Computed values

monoclinic C$_{8}$H$_{32}$B$_{6}$CrO$_{2}$ in P2$_{1}$/c, at 4.5 GPa | rVV10 (remark: not the ground state; doubtful: the run may have ended in a false, metastable or unconverged electronic or spin state) | volume: 6.7 Å3/atom [experimental value: C8H32B6CrO2 (P21/c) at ambient pressure: volume 8.84 Å³/atom (193 K, diffraction)]
monoclinic NaNi$_{4}$O$_{8}$ in C2/m | r²SCAN (remark: the magnetic order is undecided) | magnetic moment per atom: 0.08 μB per atom
monoclinic SrAs$_{3}$ in C2/m, on the lattice of BaAs3 | PET-MAD-S 1.6 (machine-learned potential) (remark: without LO-TO splitting) | highest Γ-point phonon frequency: 230 cm⁻¹
Th3P4-type La$_{3}$Te$_{4}$ | GGA-PBEsol | incompressibility: 59 GPa [experimental value: bulk modulus 50 GPa (experimental value quoted in Table 1)]
monoclinic C$_{5}$H$_{7}$BClNO$_{2}$ in Pc | r2SCAN+rVV10 | G-modulus: 9.3 GPa | Young's modulus: 23.6 GPa | transverse contraction ratio: 0.27 | mass per unit volume: 1.56 g/cm³ | bulk modulus: 16.0 GPa | universal anisotropic index: 6.4
monoclinic VMoSi$_{3}$Ge in Cm, +4.5% biaxial strain in the (100) plane | r²SCAN | volume: 14.4 Å3/atom
monoclinic CsRbHfSe$_{3}$ in C2/c | r2SCAN+rVV10 | ΔE$_{f}$: -1.56 eV/atom
trigonal Pb$_{6}$SSe$_{4}$Te in P3m1, +2.4% biaxial strain in the (0001) plane, other dimensions held | HSE | mean NN distance: 3.093 Å | distance from sulfur to the closest atom in its first coordination shell: 3.018 Å | longest S bond length in the first coordination shell: 3.124 Å